{"formula": "Ti6Zn7", "sg": "R-3m", "xc": "r²SCAN", "formation enthalpy [eV atom⁻¹]": -0.25}
{"formula": "6H-perovskite Ba3ZnSb2O9", "xc": "HSE06, corrected for spin-orbit coupling", "formation enthalpy [eV atom⁻¹]": -2.13}
{"formula": "GdScCl6", "sg": "C2", "xc": "r2SCAN+rVV10", "formation enthalpy [eV atom⁻¹]": -2.56}
{"formula": "Mn5ZnGa4", "sg": "P4/mmm", "xc": "r²SCAN", "formation enthalpy [eV atom⁻¹]": -0.20}
{"formula": "Al3TiRh4", "sg": "P4/mmm", "xc": "BEEF-vdW", "formation enthalpy [eV atom⁻¹]": -1.03}
{"formula": "SrYBS4", "sg": "P2_1/m", "xc": "r²SCAN", "formation enthalpy [eV atom⁻¹]": -1.75}
{"formula": "LaCo2F7", "sg": "P2_1", "xc": "r2SCAN+U", "formation enthalpy [eV atom⁻¹]": -3.20}
{"formula": "AuGaHfO3", "sg": "P2_1/c", "xc": "r²SCAN", "formation enthalpy [eV atom⁻¹]": -2.37}
{"formula": "aluminum phosphite", "sg": "P6_3/m", "xc": "r²SCAN", "formation enthalpy [eV atom⁻¹]": -2.23}
{"formula": "Nb5W2", "sg": "R-3m", "xc": "RPA@r2SCAN", "formation enthalpy [eV atom⁻¹]": -0.02}
{"formula": "LiMgPtSb", "sg": "F-43m", "xc": "BLYP", "formation enthalpy [eV atom⁻¹]": -0.61}
{"formula": "HfRh2Zn", "sg": "Fm-3m", "xc": "LDA", "formation enthalpy [eV atom⁻¹]": -0.90}
{"formula": "aluminum oxyhydroxide", "sg": "Cmc2_1", "xc": "r²SCAN", "formation enthalpy [eV atom⁻¹]": -2.49, "experiment": "formation enthalpy = -2.581 eV/atom (calorimetry)"}
{"formula": "FeSb2O4", "sg": "P4_2/mbc", "xc": "BLYP", "formation enthalpy [eV atom⁻¹]": -1.22}
{"formula": "ZnSbSe2I", "sg": "C2/m", "xc": "r²SCAN", "formation enthalpy [eV atom⁻¹]": -0.50}
{"formula": "V6W5Ru", "sg": "Immm", "xc": "r²SCAN", "formation enthalpy [eV atom⁻¹]": -0.16}
{"formula": "BaGeF6", "sg": "R-3m", "xc": "PBEsol+D3(BJ)", "remark": "doubtful: it includes the strain energy of another functional's geometry", "formation enthalpy [eV atom⁻¹]": -3.14}
{"formula": "SrNiPN", "sg": "P4/nmm", "xc": "r²SCAN", "formation enthalpy [eV atom⁻¹]": -1.03}
{"formula": "Y5PSe4", "sg": "I4/mmm", "xc": "r²SCAN", "formation enthalpy [eV atom⁻¹]": -2.02}
{"formula": "TlCdPuCl6", "sg": "P-31c", "xc": "r2SCAN+rVV10", "formation enthalpy [eV atom⁻¹]": -1.82}
{"formula": "SrCaAg2P2", "sg": "P-3m1", "xc": "TM", "formation enthalpy [eV atom⁻¹]": -0.73}
{"formula": "Ce2Pt5RhB2", "sg": "I4/mmm", "xc": "SevenNet-0 (machine-learned potential)", "formation enthalpy [eV atom⁻¹]": -0.72}
{"formula": "BeZnTe2", "sg": "Pna21", "xc": "r²SCAN", "formation enthalpy [eV atom⁻¹]": -0.51}
{"formula": "Cu2CdSnSe3S", "sg": "Cm", "xc": "r²SCAN", "formation enthalpy [eV atom⁻¹]": -0.47}
{"formula": "(SixGe1−x)2ON2 (x = 0.75)", "sg": "Cmc2_1", "case": "disordered solid solution", "xc": "r²SCAN", "formation enthalpy [eV atom⁻¹]": -1.53}
{"formula": "Sn4PbGe3Se2Te6", "sg": "Pm", "xc": "PET-OMAD-S (machine-learned potential)", "formation enthalpy [eV atom⁻¹]": -0.25}
{"formula": "Ca3MgC", "sg": "Pm-3m", "xc": "r²SCAN", "formation enthalpy [eV atom⁻¹]": 0.11}
{"formula": "GeSi2As4", "sg": "I-42m", "xc": "r²SCAN", "formation enthalpy [eV atom⁻¹]": -0.03}
{"formula": "TiMo2TaS8", "sg": "P-6m2", "xc": "TPSS", "remark": "doubtful: it includes the strain energy of another functional's geometry", "formation enthalpy [eV atom⁻¹]": -0.97}
{"formula": "Ni3As2O8", "sg": "P-1", "xc": "r²SCAN", "formation enthalpy [eV atom⁻¹]": -1.22, "experiment": "Ni3As2O8 (phase not stated): formation enthalpy = -1849.3 kJ/mol (298.15 K)"}
{"formula": "PbNi(SeO3)2", "sg": "Cmc2_1", "xc": "r2SCAN+U", "formation enthalpy [eV atom⁻¹]": -1.15}
{"formula": "MgSc4Ag2Zn", "sg": "R-3m", "xc": "optB86b-vdW", "formation enthalpy [eV atom⁻¹]": -0.24}